Calculated properties

According to HSE06, monoclinic HgMg5O6 in C2/m, No. 12 has a volume per atom of 10.2 Å³/atom. At the PBEsol level, monoclinic Pb8Se3TeS4 in Pm, No. 6 shows a volume per atom of 27.7 Å³/atom. At the r²SCAN level, orthorhombic CuPtMn in Pmm2, No. 25 shows a volume per atom of 13.7 Å³/atom. According to PET-OMAD-S (machine-learned potential), orthorhombic MoAsP in Pca21, No. 29 ((2,2) superlattice) has a volume per atom of 15.5 Å³/atom. According to r²SCAN, AlPO4 in Pnma has a volume per atom of 9.9 Å³/atom. As measured, AlPO4 (P3121) has a volume of 12.89 Å³/atom (diffraction). According to r²SCAN, triclinic Si2Te3 (silicon telluride) in P1, No. 1 has a volume per atom of 28.6 Å³/atom. At the r²SCAN level, rhombohedral Sn4Ag3 in R-3m, No. 166 shows a volume per atom of 24.1 Å³/atom. At the BEEF-vdW level, orthorhombic Al2AuMg8 in Immm, No. 71 shows a volume per atom of 21.0 Å³/atom.